Q: What does r2SCAN meta-GGA give for ZrPt5Au2 [Fmmm]?
A: The permittivity at 633 nm (ε1) is -0.65 and the permittivity at 633 nm (ε2) is 35.

Q: What does r2SCAN with HSE06 band edges give for a vanadium-on-calcium antisite defect in orthorhombic Ca2VO4Cl [Pbcm, no. 57] (4d site at (0.36, 0.53, 0.25))?
A: The zero phonon line (hole capture at charge 0) is 2.86 eV, the relaxation energy (hole capture at charge 0) is 0.94 eV, the mean phonon energy (hole capture at charge 0) is 63 meV, the lower bound on the Huang Rhys factor (hole capture at charge 0) is 15.0 and the emission peak if radiative (hole capture at charge 0) is 1.92 eV.

Q: What does HSE06 with spin–orbit coupling give for hole carriers in rhombohedral Sr6YGa(BO3)6 [R-3, no. 148] (remark: The holes are so heavy that they may hop rather than move in bands, which the calculation assumes)?
A: The highest power factor over relaxation time (300 K) is 5.6 ×10¹⁰ W/(m K² s), the highest power factor over relaxation time (600 K) is 6.1 ×10¹⁰ W/(m K² s) and the highest power factor over relaxation time (900 K) is 5.7 ×10¹⁰ W/(m K² s).

Q: What does HSE06 hybrid DFT give for a fluorine–fluorine defect pair (F_{O}–F_{O}) in wurtzite BeO (remark: F_O–F_O(-3) may not be converged)?
A: The binding energy (positive if they attract) (F_O(-2) + F_O(-1) → F_O–F_O(-3)) is 1.48 eV.

Task: estimate the HSE06 hybrid DFT result for SrCaAuSb [F-43m].
Answer: lattice constant a 7.716 Å, density 6.456 g/cm³, mean distance to the nearest neighbour 3.341 Å, shortest distance from Sb to its first shell of neighbours 3.341 Å and longest distance from Sb to its first shell of neighbours 3.341 Å

Task: estimate the r2SCAN meta-GGA result for tetragonal La9In2Sn [P4/mmm, no. 123].
Answer: states at the Fermi level per eV per atom of its element (La 5d) 1.16, states at the Fermi level per eV per atom of its element (La 4f) 0.12, states at the Fermi level per eV per atom of its element (In 5s) 0.008, states at the Fermi level per eV per atom of its element (In 5p) 0.43, states at the Fermi level per eV per atom of its element (Sn 5s) 0.008 and states at the Fermi level per eV per atom of its element (Sn 5p) 0.17

Task: estimate the r2SCAN with spin–orbit coupling result for hole carriers in hexagonal BaZnGe [P6_3/mmc, no. 194] (remark: The undoped crystal's own electrons and holes change the coefficient by 10 μV/K or more up to 10²¹ per cm³ at 300 K, up to 10²¹ at 600 K and up to 10²¹ at 900 K, and the second set's often at heavier doping and lower temperature too. Those values, of which some even have their sign reversed, hang on the overlap, and on giving electrons and holes the same relaxation time. r2SCAN can close a real gap. HSE06 gives these bands no gap).
Answer: Seebeck coefficient at 600 K (doping 1e+21 per cm³) 15 μV/K

Q: What does r2SCAN+rVV10 give for monoclinic Ba2YS3 [C2/m, no. 12]?
A: The permittivity at 633 nm (ε1) is 1.6 and the permittivity at 633 nm (ε2) is 0.37.

Task: estimate the r2SCAN meta-GGA result for tetragonal Mn3N2 [I4/mmm, no. 139] (remark: not the ground state).
Answer: net moment 1.78 μB per atom

In the lab, GeTe (Fm-3m) shows a volume of 27.27 Å³/atom (diffraction).
Q: What does optB88-vdW give for alpha-GeTe [R3m, no. 160]?
A: The volume is 28.4 Å³ per atom.

Task: estimate the r2SCAN+rVV10 result for Fm-3m MnSe(100) on P-4m2 AlGaAs2(001) [zincblende (100)].
Answer: work of separation 1.12 J/m², shortest distance across 2.64 Å and interface dipole -0.574 eV

Task: estimate the r2SCAN meta-GGA result for triclinic Na2CaP2O7 [P-1, no. 2].
Answer: elastic constant (C11) 100 GPa, elastic constant (C12) 29.9 GPa, elastic constant (C13) 29.3 GPa, elastic constant (C22) 82.2 GPa, elastic constant (C23) 24.0 GPa and elastic constant (C33) 106 GPa

Q: What does r2SCAN shifted to the HSE06 gap give for tetragonal Rb2ClF6 [I4/mmm, no. 139]?
A: The refractive index at long wavelengths is 1.86, the electronic permittivity is 3.45, the refractive index at 589 nm is 2.54, the birefringence at long wavelengths is 0.480, the birefringence at 589 nm is 2.106 and the onset of direct absorption at 1 per μm is 2.06 eV.

Task: estimate the r2SCAN meta-GGA result for tetragonal FePd8 [I4/mmm, no. 139].
Answer: nearest neighbours (Pd–Pd) 2.69 Å and nearest neighbours (Fe–Pd) 2.72 Å

Task: estimate the r2SCAN meta-GGA result for tetragonal V3RuIr2 [P4/mmm, no. 123].
Answer: reflectance (450 nm) 61 %, reflectance (550 nm) 63 %, reflectance (633 nm) 62 % and reflectance (650 nm) 61 %

Task: estimate the r2SCAN+rVV10 result for CH2N4O [P41212].
Answer: shear modulus 6.7 GPa, Young's modulus 17.5 GPa, Poisson ratio 0.30, density 1.81 g/cm³, hydrostatic bulk modulus 14.3 GPa and universal anisotropy index 7.6